At the r2SCAN level, Fe₅O₁₂Si₃ (Cc) shows an average volume per atom of 10.0 A^3/atom. When Fe5O12Si3 (Ia-3d) is measured, the volume is 10.06 Å³/atom (diffraction).

According to r²SCAN+rVV10, Ga₂InSb₃ (Cc) has a lattice contribution to the thermal conductivity along a at 300 K (Boltzmann transport, r2SCAN functional) of 14.00 W/m-K, a r2SCAN lattice thermal conductivity κ_L in the b direction at 300 K from the phonon Boltzmann equation of 12.90 W/m-K, a lattice thermal conductivity along the c axis at 300 K (BTE, r2SCAN) of 13.53 W/m-K, a κ-weighted median phonon MFP (r2SCAN, BTE, 300 K) of 337.2 nm, a r2SCAN-BTE orientationally averaged lattice thermal conductivity at 300 K in the isotopically pure limit of 13.55 W/m-K and a four-phonon scattering fraction for heat-carrying modes at 300 K from the Boltzmann transport equation with r2SCAN of 14.8 %.

According to r²SCAN+rVV10, MgSe₄Y₂ (Fd3̄m) (600 K) has a wavenumber below which modes carry 50% of the heat in a polycrystal with 100 nm grains of 46 cm⁻¹ and a wavenumber below which modes carry 90% of the heat in a polycrystal with 100 nm grains of 136 cm⁻¹.

According to r²SCAN+rVV10, famatinite-type Cu₃SbSe₄ has a crystal elongation from the Wulff construction of 1, a Wulff shape flatness of 1.05, a surface area fraction of the dominant form on the equilibrium crystal shape of 51 %, a Wulff-shape surface energy Σγ_hkl A_hkl/ΣA_hkl of 0.45 J/m^2, a nanoparticle formation energy (size 5 nm) of -0.137 eV per atom and an ECS sphericity of 0.94.